Calculated properties

spinel MnCr$_2$S$_4$
functional: r²SCAN
maximum on-site magnetic moment: 4.14 μB
saturation magnetic polarisation J$_s$: 0.54 T
energy advantage of parallel spin alignment over the best alternative arrangement: -5 meV per magnetic atom
lab value: ordered moment 4.7 μB (powder, for Mn, 4.2 K, neutron diffraction), saturation moment per atom 0.186 μB (spinel, low temperature, canted Mn sublattice)

tetragonal Cu$_6$CdFe$_2$Sn$_3$S$_{12}$ in I$\bar{4}$
functional: r²SCAN
maximum on-site magnetic moment: 3.24 μB
saturation magnetic polarisation J$_s$: 0.00 T
energy advantage of parallel spin alignment over the best alternative arrangement: -6 meV per magnetic atom

triclinic CoCd$_{15}$Sn$_{16}$As$_{24}$P$_8$ in P1
functional: r2SCAN+rVV10
maximum on-site magnetic moment: 2.13 μB
saturation magnetic polarisation J$_s$: 0.00 T
energy advantage of parallel spin alignment over the best alternative arrangement: -5 meV per magnetic atom

monoclinic Mn$_4$AlSnGe in Cm
functional: r²SCAN
maximum on-site magnetic moment: 3.66 μB
saturation magnetic polarisation J$_s$: 0.00 T
magnitude of the spin polarisation of the Fermi-level density of states: 0.00 %
energy advantage of parallel spin alignment over the best alternative arrangement: -14 meV per magnetic atom

orthorhombic ScFe$_4$Si$_2$ in Pnnm
functional: r²SCAN
maximum on-site magnetic moment: 2.43 μB
saturation magnetic polarisation J$_s$: 0.00 T
magnitude of the spin polarisation of the Fermi-level density of states: 0.00 %
energy advantage of parallel spin alignment over the best alternative arrangement: -7 meV per magnetic atom

tetragonal TmCrO$_4$ in I4$_1$/amd
functional: r²SCAN
remark: 4f moments left out
maximum on-site magnetic moment: 0.81 μB
saturation magnetic polarisation J$_s$: 0.15 T
energy advantage of parallel spin alignment over the best alternative arrangement: 17 meV per magnetic atom

TbThC in R3m
functional: optB86b-vdW
remark: 4f moments left out; the magnetic order is undecided
maximum on-site magnetic moment: 0.05 μB
saturation magnetic polarisation J$_s$: 0.07 T
magnitude of the spin polarisation of the Fermi-level density of states: 17 %

tetragonal Cr$_5$Nb$_2$W$_2$O$_{18}$ in P4$_2$nm
functional: r2SCAN+U
maximum on-site magnetic moment: 2.43 μB
saturation magnetic polarisation J$_s$: 0.00 T
energy advantage of parallel spin alignment over the best alternative arrangement: -5 meV per magnetic atom

monoclinic ZrV$_2$O$_6$ in Cm
functional: r2SCAN+U
maximum on-site magnetic moment: 0.76 μB
saturation magnetic polarisation J$_s$: 0.00 T
energy advantage of parallel spin alignment over the best alternative arrangement: -5 meV per magnetic atom

LiTiO2 in Fd-3m
functional: r²SCAN
maximum on-site magnetic moment: 0.51 μB
saturation magnetic polarisation J$_s$: 0.00 T
magnitude of the spin polarisation of the Fermi-level density of states: 0.00 %
energy advantage of parallel spin alignment over the best alternative arrangement: -8 meV per magnetic atom

triclinic RaV$_4$O$_{10}$ in P$\bar{1}$
functional: r2SCAN+U
remark: the magnetic order is undecided
maximum on-site magnetic moment: 0.67 μB
saturation magnetic polarisation J$_s$: 0.11 T
energy advantage of parallel spin alignment over the best alternative arrangement: 0.0 meV per magnetic atom

monoclinic CuO in C2/c
functional: r2SCAN+U+rVV10
maximum on-site magnetic moment: 0.63 μB
saturation magnetic polarisation J$_s$: 0.00 T
energy advantage of parallel spin alignment over the best alternative arrangement: -45 meV per magnetic atom
lab value: ordered moment 0.6 μB (for Cu, approximate)

tetragonal Mg$_2$MnRuN$_4$ in P4/mmm
functional: r²SCAN
maximum on-site magnetic moment: 3.09 μB
saturation magnetic polarisation J$_s$: 0.00 T
magnitude of the spin polarisation of the Fermi-level density of states: 0.00 %
energy advantage of parallel spin alignment over the best alternative arrangement: -23 meV per magnetic atom

antiperovskite Mn$_3$InN
functional: r²SCAN
maximum on-site magnetic moment: 3.29 μB
saturation magnetic polarisation J$_s$: 0.59 T
magnitude of the spin polarisation of the Fermi-level density of states: 12 %
energy advantage of parallel spin alignment over the best alternative arrangement: -99 meV per magnetic atom
lab value: saturation moment per atom 0.618 μB (perovskite, ferromagnetic, per Mn atom)

angelellite (Fe$_4$O$_3$(AsO$_4$)$_2$)
functional: r2SCANh
maximum on-site magnetic moment: 3.94 μB
saturation magnetic polarisation J$_s$: 0.00 T
energy advantage of parallel spin alignment over the best alternative arrangement: -151 meV per magnetic atom
lab value: ordered moment 3.34 μB (for Fe, neutron powder diffraction)

cubic Cs$_8$Cu$_6$MnF$_{30}$ in Fm$\bar{3}$m
functional: r2SCAN+U
remark: the magnetic order is undecided
maximum on-site magnetic moment: 2.52 μB
saturation magnetic polarisation J$_s$: 0.02 T
energy advantage of parallel spin alignment over the best alternative arrangement: 0.0 meV per magnetic atom